Simulation summary

IrNi5 (No. 12) | PBEsol+DMFT | electronic specific-heat coefficient γ: 43.326 mJ/(mol K²)
delafossite PdCoO2 (No. 166), pressure: 7.5 GPa | PBEsol+DMFT | electronic specific-heat coefficient γ: 1.276 mJ/(mol K²); vs measured: PdCoO2 (R-3m) at ambient pressure: Sommerfeld coefficient = 1.28 mJ/(mol K²)
ScCuRhSi2 (No. 22) | PBEsol+DMFT | electronic specific-heat coefficient γ: 7.745 mJ/(mol K²)
1T-NbTe2 (P-3m1), sheet, 1 layer | PBEsol+DMFT | electronic specific-heat coefficient γ: 9.459 mJ/(mol K²)
Ti3S (No. 182), cell parameters taken from Zr3S | PBEsol+DMFT | electronic specific-heat coefficient γ: 12.296 mJ/(mol K²)
Co2PtNi6 (No. 12) | PBEsol+DMFT | electronic specific-heat coefficient γ: 171.81 mJ/(mol K²)
SrRh2B2 (No. 70), (010) slab, 4.7 Å thick layer | PBEsol+DMFT | electronic specific-heat coefficient γ: 6.575 mJ/(mol K²)
Rh5Ni4 (No. 139) | PBEsol+DMFT | electronic specific-heat coefficient γ: 60.975 mJ/(mol K²)
LiRuO3 (P21/m) | PBEsol+DMFT | electronic specific-heat coefficient γ: 10.070 mJ/(mol K²)
Cr6MnCoSn4 (No. 107) | PBEsol+DMFT | electronic specific-heat coefficient γ: 58.25 mJ/(mol K²)
β-MoGe2, (100) slab, 6.6 Å thick layer | PBEsol+DMFT | electronic specific-heat coefficient γ: 7.602 mJ/(mol K²)
HfNbSe2Te2 (No. 164), cell parameters taken from HfTiSe2Te2 | PBEsol+DMFT | electronic specific-heat coefficient γ: 11.004 mJ/(mol K²)
NiAs-type TiS | PBEsol+DMFT | electronic specific-heat coefficient γ: 4.746 mJ/(mol K²)
NiCu4, (110)-oriented slab, approx. thickness: 8 Å, orientation: {210} (parent cubic basis), substitution: Ru for outermost Cu | PBEsol+DMFT | electronic specific-heat coefficient γ: 81.45 mJ/(mol K²)
Ba2CuO4 (I4/mmm) | PBEsol+DMFT | electronic specific-heat coefficient γ: 2.401 mJ/(mol K²)
Fe5Si (No. 189), (0001) in-plane biaxial strain of +1% | PBEsol+DMFT | electronic specific-heat coefficient γ: 56.988 mJ/(mol K²)
Mn3Si4 (I4/mmm) | PBEsol+DMFT | electronic specific-heat coefficient γ: 12.719 mJ/(mol K²)
Nb3Si5C8 (No. 156) | PBEsol+DMFT | electronic specific-heat coefficient γ: 16.03 mJ/(mol K²)
Ru4CoAl3 (P4/mmm) | PBEsol+DMFT (remark: not the ground state) | electronic specific-heat coefficient γ: 46.304 mJ/(mol K²)
NiIn4 (Pm-3m) | PBEsol+DMFT | electronic specific-heat coefficient γ: 7.680 mJ/(mol K²)
MoIrCo2 (No. 40) | PBEsol+DMFT | electronic specific-heat coefficient γ: 16.220 mJ/(mol K²)
TiAlCo4 (No. 216) | PBEsol+DMFT | electronic specific-heat coefficient γ: 27.000 mJ/(mol K²)
ordered ScFeSi0.75Ge0.25 (No. 6) | PBEsol+DMFT | electronic specific-heat coefficient γ: 12.834 mJ/(mol K²)
W3FeCo4 (No. 139) | PBEsol+DMFT | electronic specific-heat coefficient γ: 42.144 mJ/(mol K²)
Ni3Au3Ag2 (No. 42) | PBEsol+DMFT | electronic specific-heat coefficient γ: 35.368 mJ/(mol K²)
ZrMoSe4 (No. 187), cell parameters taken from TiMoSe4 | PBEsol+DMFT (remark: doubtful: differences from other cells or methods may come from unequal k-meshes, smearings or other settings) | electronic specific-heat coefficient γ: 2.724 mJ/(mol K²)
DyNi4Sn (No. 65) | PBEsol+DMFT | electronic specific-heat coefficient γ: 15.576 mJ/(mol K²)
spinel MgTi2O4 | PBEsol+DMFT | electronic specific-heat coefficient γ: 23.597 mJ/(mol K²)
RuIr3Co (C2/m), (001) surface, 10.1 Å film | PBEsol+DMFT | electronic specific-heat coefficient γ: 23.555 mJ/(mol K²)
tetragonal SrCuO2, (100) in-plane biaxial strain of -1.2% | PBEsol+DMFT | electronic specific-heat coefficient γ: 2.732 mJ/(mol K²)
CaFe2Si2 (No. 139) | PBEsol+DMFT | electronic specific-heat coefficient γ: 20.050 mJ/(mol K²)
RuIr2 (No. 71) | PBEsol+DMFT | electronic specific-heat coefficient γ: 6.855 mJ/(mol K²)